Calculated properties

Task: estimate the PBEsol result for TaWTi2 (F-43m) (on the lattice of TaWMo2) (remark: doubtful).
Answer: magnetization M 0.00 μB per atom

Q: What does PBE give for Na2LiNi3O6 (P-1) ((010) biaxial strain, ε = -1.5%)?
A: The magnetization M is 0.25 μB per atom.

Task: estimate the r²SCAN+U result for MnReBr6 (Pnnm) (remark: the magnetic order is undecided).
Answer: site magnetic moment (max.) 4.50 μB, spontaneous magnetization 0.00 T and E(lowest non-FM order) − E(FM) -68 meV per magnetic atom

Q: What does PET-OMAD-S (machine-learned potential) give for Na4Br3F (Pm-3m) (remark: doubtful: the cell and its end members may not have kept one structure)?
A: The formation energy referenced to the Fm-3m phases of NaF and NaBr is 120.0 meV/atom.

Task: estimate the r2SCAN result for LuMoO4(OH) (P212121).
Answer: mass per unit volume 5.02 g/cm³, E_hull (compound itself excluded from the hull) 49 meV/atom and cohesive energy 5.83 eV per atom

Task: estimate the PBEsol result for O3-NaRhO2.
Answer: mean atomic volume 10.7 A^3/atom
Experimentally, it has a volume of 10.75 Å³/atom (diffraction).

Task: estimate the r2SCAN result for SrTl (Fd-3m) (ISPIN = 1).
Answer: mass per unit volume 7.07 g/cm³, cohesive energy 2.12 eV per atom and density of states at the Fermi level 0.532 per eV per atom

Q: What does r²SCAN+rVV10 give for Ra2BiAcO6 (Fm-3m)?
A: The mean atomic volume is 18.2 A^3/atom.

Q: What does r²SCAN+rVV10 give for BaZnSn2S6 (P1)?
A: The E_form is -0.98 eV per atom.

Q: What does HSEsol give for YCuSe2 (P21/c)?
A: The mean atomic volume is 20.5 A^3/atom.

Task: estimate the LDA result for NaMgAs (P4/nmm) (+2% biaxial strain in the (001) plane, other dimensions held).
Answer: average electron effective mass 0.11 m_0

Q: What does r2SCAN give for LaMgCd2 (Fm-3m)?
A: The E_form is -0.38 eV per atom.

Task: estimate the r²SCAN+rVV10 result for C2Cl4F2 (C2/m).
Answer: mass per unit volume 2.24 g/cm³, E_hull (compound itself excluded from the hull) 45 meV/atom and cohesive energy 3.60 eV per atom

Q: What does DD-RSH-CAM with spin-orbit coupling give for Sr2SnSe3S (Ama2)?
A: The calculated DD-RSH-CAM direct–fundamental gap difference Eg,dir − Eg is 0.00 eV.

Task: estimate the r²SCAN+rVV10 result for CaAgSb (P4/nmm).
Answer: mean atomic volume 25.0 A^3/atom
Experiment gives CaAgSb (Pnma) a volume of 24.75 Å³/atom (diffraction).

Q: What does PBE0 give for Al3PAs2 (P3m1) (at 3 GPa)?
A: The calculated energy band gap is 2.72 eV.

Task: estimate the PET-OMAD-S (machine-learned potential) result for zinc-blende GaSb (F-43m).
Answer: polycrystalline P-wave velocity 3.851 km s⁻¹, transverse elastic wave velocity in the polycrystal 2.161 km s⁻¹ and θD^el 234.4 K
Experiment gives it a longitudinal speed of sound of 4.26 km/s (298 K), a transverse speed of sound of 2.52 km/s and a Debye temperature of 269 K (from the low-temperature elastic constants, on a single crystal).

Task: estimate the r2SCAN result for RbTaF6 (rubidium hexafluorotantalate) (P42/mcm).
Answer: mass per unit volume 4.28 g/cm³ and cohesive energy 5.26 eV per atom

Q: What does G0W0 from r²SCAN give for MgAl2SiAs4 (I-4)?
A: The min. Eg^dir (G0W0, r2SCAN start) is 2.20 eV and the lowest direct bandgap relative to the fundamental bandgap (one-shot GW from r2SCAN) is 0.03 eV.

Task: estimate the r²SCAN+U result for MgCrO2 (P2/c).
Answer: magnetization M 0.00 μB per atom

Q: What does r2SCAN give for YPt2B (P6222)?
A: The E_form is -1.10 eV per atom.

Q: What does r²SCAN+rVV10 give for Li4Zn3Si (P-6m2)?
A: The E_form is -0.17 eV per atom.

Q: What does r²SCAN give for (Ga, Sn)-codoped Ge (N_Ga = 10^20.45 cm⁻³, N_Sn = 10^20 cm⁻³, T_growth = 900 °C) (remark: an upper limit)?
A: The log10(compensating charge concentration [cm^-3]) is 12.

Task: estimate the HSE06 result for SmBi(AsO4)2 (I-4) (remark: 4f levels left out).
Answer: calculated energy band gap 5.19 eV